First-principles data

Sc6Pt5Ge (scandium platinum germanide) (P2/m) was studied in r²SCAN, where its NN Sc–Pt separation equals 2.76 Å and its NN Sc–Ge separation equals 2.88 Å.
Within PBEsol, a neutral vacant oxygen site (site 3 of 3) in Pb2HfNbO6 (lead hafnium niobium oxide) (I4mm) (30 atoms per supercell) is found to have a density of states within about 0.4 eV of the Fermi energy of 0.341 states/eV per atom.
Within HSE06, CdS2 (Pnnm) is found to have a calculated VBM–CBM gap of 1.69 eV.
Within r²SCAN, Sc10Si3As3 (P-62m) is found to have an average partial charge on scandium by Bader partitioning of 1.35 e, an average partial charge on silicon by Bader partitioning of -2.32 e and an average partial charge on arsenic by Bader partitioning of -2.05 e.
ordered Ti3Ga0.75Al0.25 (P4/mmm) was studied in r²SCAN, where its cell volume per atom equals 16.3 Å³/atom.
Within r²SCAN+D3, Ba2SmInSe5 (barium samarium indium selenide) (Cmc2_1) is found to have a lattice constant a of 4.300 Å, a lattice parameter b of 18.922 Å and a cell length c of 13.339 Å. Experimentally, it has a = 4.287, b = 18.805, c = 13.25 Å (153 K, diffraction, on the paper's own axes).
NbWMo2 (Immm) was studied in r²SCAN+SOC, where its density of states within about 0.2 eV of the Fermi energy equals 0.423 states/eV per atom and its mean carrier speed at the Fermi energy equals 7.620 10⁵ m/s.
Ba4OSe2S (Imma) was studied in r²SCAN+rVV10, where its Pugh's ductility index (B/G) equals 1.98, its longitudinal speed of sound equals 3.92 km s⁻¹, its shear wave velocity equals 2.15 km s⁻¹, its mean acoustic wave velocity equals 2.40 km s⁻¹, its Debye temperature θD equals 227 K and its minimum lattice thermal conductivity κ_min equals 0.46 W/(m·K).
a cubic Mo3Ge(100)/fcc Cu(100) stack was studied in r²SCAN+rVV10, where its work of separation W_sep equals 3.68 J m⁻², its shortest interatomic distance across the interface equals 2.44 Å and its work function of the film minus that of the substrate equals -0.00112 eV.
Bi2SnS4 (bismuth tin sulfide) (Pnma) was studied in r²SCAN, where its cell volume per atom equals 26.1 Å³/atom.
Within r²SCAN with HSE06 band edges, Al on Zn's site in ZnTaO3F (P-1) (remark: further charges may be stable) is found to have a (1+/0) level relative to the valence band maximum of 4.83 eV and a (1+/0) level's depth below the conduction band minimum of 1.14 eV.
Within r²SCAN, intermetallic Zr2CoGa8 (P4/mmm) is found to have a ρ × λ (worst axis) of 26.5 ×10⁻¹⁶ Ω m².
intermetallic ZrNb5 (Cmmm) (7.5 GPa) was studied in MACE-MPA-0 (machine-learned potential) (remark: without LO-TO splitting), where its highest optical phonon frequency at Γ equals 217 cm⁻¹.
A random solid solution of ZnVFeO4 (Fd-3m) was studied in r²SCAN+U, where its average V–O nearest-neighbor distance equals 2.02 Å and its average Fe–O nearest-neighbor distance equals 2.03 Å.
Within r²SCAN, intermetallic Zr3Rh2IrZn3 (P-62m) is found to have a Vzz at the Zr nucleus of -1.70 ×10²¹ V/m², a Zr quadrupolar coupling magnitude of 7.24 MHz, a highest ν_NQR(Zr) of 2.17 MHz, a Vzz at the Rh nucleus of 12.6 ×10²¹ V/m² and a η of the EFG at Rh of 0.00.
Hg2MoO4 (P21/c) was studied in HSE06, where its formation enthalpy equals -1.26 eV per atom.